Calculated properties

orthorhombic YScHf2N4 (space group Imma, #74) was studied in r²SCAN, where its field gradient Vzz (Y) equals 2.14 ×10²¹ V/m², its field gradient's asymmetry (Y) equals 0.30, its field gradient Vzz (Sc) equals 0.43 ×10²¹ V/m², its field gradient's asymmetry (Sc) equals 0.70, its quadrupole coupling size (Sc) equals 2.28 MHz and its highest NQR line (Sc) equals 0.464 MHz.
rhombohedral Zr2S3 (space group R-3, #148) (start: r²SCAN) was studied in G0W0 from r²SCAN, where its lifetime of electrons at 2 eV by G0W0 equals 2.4 fs, its inelastic mean free path of electrons at 2 eV by G0W0 equals 0.8 nm, its lifetime of holes at 2 eV by G0W0 equals 15.9 fs, its inelastic mean free path of holes at 2 eV by G0W0 equals 4.4 nm and its inelastic mean free path of electrons at 5 eV by G0W0 equals 0.5 nm.
Within r²SCAN, monoclinic CaAg2MgF6 (space group P2_1/c, #14) is found to have a shear modulus of 26.5 GPa, a Young's modulus of 71.8 GPa, a Poisson ratio of 0.35, a density of 4.87 g/cm³, a hydrostatic bulk modulus of 81.6 GPa and a universal anisotropy index of 0.28.
Within r²SCAN+U, monoclinic HgCrF5 (space group C2/c, #15) is found to have an electrons per atom (filled shells, Hg 5d) of 9.9, a band centre from the valence band top (filled shells, Hg 5d) of -4.53 eV, an electrons per atom (filled shells, Cr 3d) of 3.8, a band centre from the valence band top (filled shells, Cr 3d) of -2.04 eV, an electrons per atom (filled shells, F 2p) of 5.7 and a band centre from the valence band top (filled shells, F 2p) of -3.60 eV.
Within r²SCAN, orthorhombic Ba2Br5 (space group Ibam, #72) (-1.5% biaxial strain in the (001) plane) is found to have a lowest optical phonon at the zone centre (negative if imaginary) of 43.31 cm⁻¹.
orthorhombic ordered Mg0.75Hg0.25Se (space group Pmm2, #25) was studied in PBEsol (remark: without LO-TO splitting), where its top optical phonon equals 304 cm-1.
monoclinic GeSiS3 (space group P2_1/c, #14) (at 600 K) was studied in r²SCAN+rVV10, where its frequency below which heat is carried (50%) equals 36 cm-1 and its frequency below which heat is carried (90%) equals 253 cm-1.
an orthorhombic Bi6Cr2O15(010) slab (space group Ccc2, #37) (top layer O, then Bi) was studied in r²SCAN, where its tensile surface stress averaged over directions equals 0.2 N/m.
triclinic C10H18Br2N4S2Sn (space group P-1, #2) (+2.4% uniaxial strain along [010]) was studied in r²SCAN+D3(BJ) (remark: doubtful: the cells may differ in a second way, such as a distortion that only some of them made, so their differences needn't come from the stated change), where its lattice constant a equals 6.890 Å, its lattice constant c equals 8.633 Å, its density equals 2.129 g/cm³, its shortest distance from Br to its first shell of neighbours equals 2.351 Å, its longest distance from Br to its first shell of neighbours equals 2.351 Å and its mean transverse strain equals -0.535 %. In experiments on C10H18Br2N4S2Sn (P-1), a = 8.641, b = 7.236, c = 7.337 Å (293 K, X-ray diffraction, on the paper's own axes).
Within PET-OMAD-S (machine-learned potential), a hexagonal Nb4GaC2P(11-20) slab (space group P-6m2, #187) (6.4 Å film) is found to have a surface energy of 2.51 J/m2.
Within PET-OMat-S (machine-learned potential), Ti2RhNi (space group P4/mmm) (on the lattice of Sc2RhNi) is found to have a lowest optical phonon at the zone centre (negative if imaginary) of 36.92 cm⁻¹.
Within r²SCAN, tetragonal Cr5Mn4 (space group I4/mmm, #139) is found to have a net moment of 0.00 μB/atom.
Within r²SCAN, monoclinic SrCa2MgF8 (space group P2/m, #10) is found to have a field gradient Vzz (Sr) of 2.11 ×10²¹ V/m², a field gradient's asymmetry (Sr) of 0.72, a quadrupole coupling size (Sr) of 15.6 MHz, a highest NQR line (Sr) of 2.48 MHz, a field gradient Vzz (Ca) of 1.36 ×10²¹ V/m² and a field gradient's asymmetry (Ca) of 0.37.
Within r²SCAN+rVV10, C6H13CdNO9 (space group P21) is found to have a hole mass (along b) of 3.2 m_e, a hole mass (normal to the bc plane) of 8.4 m_e and a hole mass (along c) of 21 m_e.
orthorhombic Sc2Pt4AlSn (space group Amm2, #38) was studied in r²SCAN, where its unscreened plasma energy of free electrons equals 3.38 eV, its least unscreened plasma energy over polarisations equals 2.51 eV, its lowest plasmon equals 11.96 eV, its sunlight absorbed by an opaque piece equals 47 %, its daylight through a 10 nm film equals 27 % and its width of hyperbolic range equals 0.18 eV.
Na2Ti3O7-type lithium trititanate (at 300 K) was studied in r²SCAN, where its lattice thermal conductivity equals 4.7 W/(m K), its isotopically pure lattice thermal conductivity equals 4.7 W/(m K), its lattice thermal conductivity in 100 nm grains equals 3.5 W/(m K), its lattice thermal diffusivity equals 1.7 mm²/s, its isochoric heat capacity equals 2.80 MJ/(m³ K) and its heat capacity weighted anharmonic linewidth percent of frequency equals 3.3.
Within r²SCAN, orthorhombic Ca3Mg4Zn4 (space group Immm, #71) is found to have a plasma frequency of 4.92 eV, a rms Fermi velocity of 6.14 ×10⁵ m/s, a resistivity times mean free path of 13.6 ×10⁻¹⁶ Ω m², a lowest plasma frequency of 3.96 eV, a highest plasma frequency of 5.54 eV and a resistivity times mean free path along best axis of 11.2 ×10⁻¹⁶ Ω m².
Within r²SCAN+rVV10, orthorhombic Tl2Pu2Br7 (space group Cmmm, #65) is found to have a theoretical band gap with spin-orbit coupling of 0.00 eV.
Within PET-OMat-S (machine-learned potential), orthorhombic FePt3Ni4 (space group Immm, #71) is found to have an energy of formation of -0.14 eV/atom.
tetragonal CeIrSiH (space group P4/nmm, #129) was studied in r²SCAN, where its states at Fermi level with spin-orbit coupling equals 0.71 per eV per atom.
orthorhombic BiSc2TaO8 (space group Cmmm, #65) was studied in r²SCAN, where its nearest neighbours (Ta–O) equals 1.97 Å, its nearest neighbours (Bi–O) equals 2.03 Å and its nearest neighbours (Sc–O) equals 2.07 Å.
tetragonal CaMg2Ge2 (space group I4/mmm, #139) was studied in r²SCAN (remark: without LO-TO splitting), where its top optical phonon equals 298 cm-1.
Within r²SCAN, the 99Ru Mössbauer spectrum of monoclinic Ti6RuGa3 (space group P2_1/m, #11) is found to have an isomer shift against Ru metal (Ru) of 0.11 mm/s, a quadrupole coupling (Ru) of 0.41 mm/s, a field gradient Vzz (Ru) of 5.25 ×10²¹ V/m² and a field gradient's asymmetry (Ru) of 0.49.
hexagonal strontium selenide (space group P6_3/mmc, #194) was studied in r²SCAN+rVV10, where its volume equals 30.8 Å³/atom. When SrSe (Fm-3m) is measured, the volume is 30.23 Å³/atom (diffraction).